[r²SCAN] orthorhombic SnPb4Se2Te3(010) slab (Imm2), 6.3 Å slab: surface energy per unit area = 0.1 J/m²
[r²SCAN] orthorhombic AlGaB2As4 (Amm2), Zn_Ga, substitution level 1/4: lattice parameter a = 3.618 angstrom, b = 7.283 angstrom, c = 10.90 angstrom, average distance from the dopant site to its 4 nearest neighbors = 2.396 angstrom, relative change in mean atomic volume = -0.529 %
[r²SCAN] orthorhombic RaB2O4 (Pbcn): energy above the hull (EAH) = 23 meV/atom, cohesive energy of the solid = 6.43 eV per atom, calculated density = 4.90 g/cm³, SOC-corrected formation energy = -2.828 eV per atom
[r²SCAN] tetragonal MgSO4 (magnesium sulfate) (I-4): atomic volume = 17 Å³ per atom [expt.: MgSO4 (Pnma): volume 11.35 Å³/atom (293 K, diffraction)]
[r²SCAN+rVV10] orthorhombic Sb3AsS6 (Cmc2_1), Mössbauer signal from 121Sb nuclei: average Mössbauer isomer shift (IS) referenced to InSb = -5.40 mm/s
[HSE] tetragonal ZnYSbO (P4/nmm), neutral V_Sb, 32-atom cell, μi = μi(pure element) (remark: doubtful: it includes the strain energy of another functional's geometry): E_form = 1.5 eV
[r²SCAN] rhombohedral ZnTi2N (R-3m): real relative permittivity (n² − k²) at 633 nm = -0.88, imaginary part of the dielectric constant at a wavelength of 633 nm = 23
[r²SCAN] tetragonal AlRu2B2 (I4/mmm): imaginary part of the interband dielectric function at 3 eV = 13, imaginary part of the interband dielectric function at 5 eV = 12
[r²SCAN] orthorhombic Co4HfSc3(010) slab (Pmmm), top layer Sc2Co2, then ScHfCo2: work function Φ = 4.1 eV
[r²SCAN] Ga3Al4As7 (R3m): conduction-band effective mass = 0.10 m0
[r²SCAN] orthorhombic Ga3PdY4 (Pmm2): 4p orbital population per Ga atom (occupied states) = 2.5, occupied Ga 4p band centre relative to EF = -1.79 eV
[r²SCAN] orthorhombic IrNb2B2 (Immm): PDOS(EF) of niobium 4d orbitals per eV per atom of Nb = 0.72, PDOS(EF) of iridium 5d orbitals per eV per atom of Ir = 0.70, PDOS(EF) of boron 2p orbitals per eV per atom of B = 0.11
[r²SCAN+U] β-UNiO4, at 300 kelvin: percentage ratio of third-order to harmonic forces under classical thermal sampling = 14, 100 × τ_4ph⁻¹/τ_total⁻¹ for heat-carrying modes = 7, Wigner coherence term as a percentage of total κL = 7
[r²SCAN+rVV10] orthorhombic SnHgGeAs2 (Imma): atomic volume = 27 Å³ per atom
[r²SCAN+SOC] rhombohedral Ca3Bi2 (calcium bismuthide) (R-3c): VB spin splitting = 0.00 meV, linear-in-k valence-band spin-splitting parameter = 0.00 eV Å, magnitude of the conduction-band spin splitting = 0.00 meV, linear spin-splitting coefficient of the conduction band = 0.00 eV Å
[r²SCAN shifted to the HSE06 gap] monoclinic Ca3Si2P4 (P2_1/c): long-wavelength refractive index = 2.91, optical permittivity ε_opt = 8.49, refractive index at 589 nm = 3.40, zero-frequency electronic birefringence Δn(0) = 0.140, optical anisotropy Δn (589 nm) = 0.261, direct absorption onset at α = 1 μm⁻¹ = 2.17 eV
[r²SCAN] TiFeRhPt (I-4m2): PDOS(EF) of titanium 3d orbitals per eV per atom of Ti = 0.66, PDOS(EF) of iron 3d orbitals per eV per atom of Fe = 1.06, PDOS(EF) of rhodium 4d orbitals per eV per atom of Rh = 0.32, PDOS(EF) of platinum 5d orbitals per eV per atom of Pt = 0.21
[r²SCAN] monoclinic Sc6SbSe3 (P2_1/m): theoretical E_gap with SO coupling = 0.00 eV
[r²SCAN+rVV10] orthorhombic MgSc4Sb5 (Immm): Vzz(Mg) = -0.31 ×10²¹ V/m², asymmetry parameter η of the Mg EFG tensor = 0.24, magnitude of the Mg quadrupole coupling constant = 1.49 MHz, highest nuclear quadrupole resonance frequency of magnesium = 0.443 MHz
[HSE] Sr3Lu2O6 (I4/mmm), (103) surface, ending in Sr over 2 O, from the bulk band edges: surface ionization potential (IP) = 4.1 eV
[r²SCAN with HSE06 band edges] wolframite-type GaTaO4 (P2/c), F on O's site, site 4g at 0.23 0.11 0.92: 0–0 transition energy for hole capture starting from charge state 0 = 4.32 eV, relaxation energy for hole capture in charge state 0 = 1.12 eV, mean energy of the phonons coupled to hole capture by a centre of charge 0 = 69 meV, lower-bound estimate of the Huang–Rhys parameter S for hole trapping in charge state 0 = 16.3, classical NMP hole-capture barrier (initial charge state 0) = 2.28 eV, peak photon energy emitted if hole capture by the 0 charge state is radiative = 3.20 eV
[r²SCAN] trigonal Sr6N3HCl2 (P-3m1): n-type DOS effective mass = 1.9 m0, Nc at 300 K = 6.7e+19 cm⁻³, splitting between the lowest and second-lowest conduction bands = 0.05 eV, effective mass of a hole (m*h) = 16 m0, DOS effective mass m*_DOS (holes) = 22 m0, Nv at 300 K = 2.6e+21 cm⁻³
[r²SCAN] monoclinic Sn4Pt2Ca3 (C2/m): ρ × λ (worst axis) = 34.1 ×10⁻¹⁶ Ω m²
[HSE06+SOC] hexagonal NbKS2 (P6_3/mmc), holes: Seebeck coefficient S at T = 900 K and doping concentration 1e+18 cm⁻³ = 586 μV/K, Seebeck coefficient S at T = 900 K and doping concentration 1e+19 cm⁻³ = 394 μV/K, Seebeck coefficient S at T = 900 K and doping concentration 1e+20 cm⁻³ = 219 μV/K, Seebeck coefficient S at T = 900 K and doping concentration 1e+21 cm⁻³ = 108 μV/K